Task: estimate the r2SCAN+SOC result for hexagonal Co5CuGe3 (P63/mcm, hexagonal).
Answer: magnetic anisotropy constant 0.53 MJ/m³, magnetic anisotropy energy 0.17 meV per magnetic atom and spin magnetisation 0.13 T

Task: estimate the r2SCAN+SOC result for monoclinic Sr2Ag3RuO6 (C2/m, monoclinic).
Answer: magnetic anisotropy constant 0.036 MJ/m³ and magnetic anisotropy energy 0.045 meV per magnetic atom

Q: What does r2SCAN+SOC give for tetragonal CrRu3Si2 (P4/mmm, tetragonal)?
A: The magnetic anisotropy constant is 0.64 MJ/m³ and the magnetic anisotropy energy is 0.31 meV per magnetic atom.

When Fe0.3Ni0.7 (alloy, Fm-3m) is measured, the magnetic anisotropy constant is 0.0007 MJ/m³ (293 K, K1; composition in %) and the saturation moment per atom is 1.26 μB (magnetisation).
Task: estimate the r2SCAN+SOC result for monoclinic Fe3Ni7 (C2/m, monoclinic).
Answer: magnetic anisotropy constant 0.15 MJ/m³, magnetic anisotropy energy 0.010 meV per magnetic atom, magnetic anisotropy field 0.25 T, magnetic hardness parameter 0.29, bound on the energy product 253 kJ/m³ and spin magnetisation 1.52 T

Task: estimate the r2SCAN+SOC result for tetragonal Ni2PtAl (I-4m2, tetragonal).
Answer: magnetic anisotropy constant 1.90 MJ/m³, magnetic anisotropy energy 0.29 meV per magnetic atom, magnetic anisotropy field 21 T, magnetic hardness parameter 6.94, bound on the energy product 10 kJ/m³ and spin magnetisation 0.22 T

Q: What does r2SCAN+SOC give for monoclinic Hf2FeGe (P21/m, monoclinic)?
A: The magnetic anisotropy constant is 3.18 MJ/m³ and the magnetic anisotropy energy is 1.4 meV per magnetic atom.

Task: estimate the r2SCAN+SOC result for tetragonal Pt2FeAl (I4/mmm, tetragonal).
Answer: magnetic anisotropy constant -7.41 MJ/m³, magnetic anisotropy energy -2.6 meV per magnetic atom and spin magnetisation 0.71 T

Task: estimate the r2SCAN+SOC result for tetragonal V2Pd9Zn (P4/mmm, tetragonal).
Answer: magnetic anisotropy constant -0.045 MJ/m³ and magnetic anisotropy energy -0.024 meV per magnetic atom

Q: What does r2SCAN+SOC give for tetragonal Sc5CoRu4 (P4/mmm, tetragonal)?
A: The magnetic anisotropy constant is -0.041 MJ/m³.

Q: What does r2SCAN+SOC give for orthorhombic Sc2Co2Al (Cmmm, orthorhombic)?
A: The magnetic anisotropy constant is 0.031 MJ/m³, the magnetic anisotropy energy is 0.0080 meV per magnetic atom and the spin magnetisation is 0.24 T.

Task: estimate the r2SCAN+SOC result for rhombohedral CaIrF6 (R-3, rhombohedral).
Answer: magnetic anisotropy constant -9.36 MJ/m³, magnetic anisotropy energy -7.0 meV per magnetic atom and spin magnetisation 0.10 T

Q: What does r2SCAN+SOC give for Ba4MnP4 (P42/nmc)?
A: The magnetic anisotropy constant is 0.032 MJ/m³, the magnetic anisotropy energy is 0.055 meV per magnetic atom and the spin magnetisation is 0.13 T.

Q: What does r2SCAN+SOC give for trigonal Rb3Mg2MnCl9 (P-3m1, trigonal)?
A: The magnetic anisotropy constant is 0.0031 MJ/m³ and the magnetic anisotropy energy is 0.0073 meV per magnetic atom.

Q: What does r2SCAN+SOC give for trigonal Cr4VTe8 (P-3m1, trigonal)?
A: The magnetic anisotropy constant is 0.76 MJ/m³, the magnetic anisotropy energy is 0.31 meV per magnetic atom, the magnetic anisotropy field is 4.0 T, the magnetic hardness parameter is 2.04, the bound on the energy product is 45 kJ/m³ and the spin magnetisation is 0.48 T.

Q: What does r2SCAN+SOC give for Mn2ZrSe4 (P4122)?
A: The magnetic anisotropy constant is 0.027 MJ/m³ and the magnetic anisotropy energy is 0.014 meV per magnetic atom.

Task: estimate the r2SCAN+SOC result for Ni15GaAl4 (P4/mmm).
Answer: magnetic anisotropy constant 0.0002 MJ/m³, magnetic anisotropy energy 0.00 meV per magnetic atom and spin magnetisation 0.24 T